- Hf0.5Mg0.5B2 [#191], statistically disordered mixed crystal: r²SCAN volume 9.8 Å³ per atom
- ceria (CeO2) [Fm-3m]: GGA-PBEsol volume 13.1 Å³ per atom; vs measured: volume = 13.18 Å³/atom (298 K, diffraction)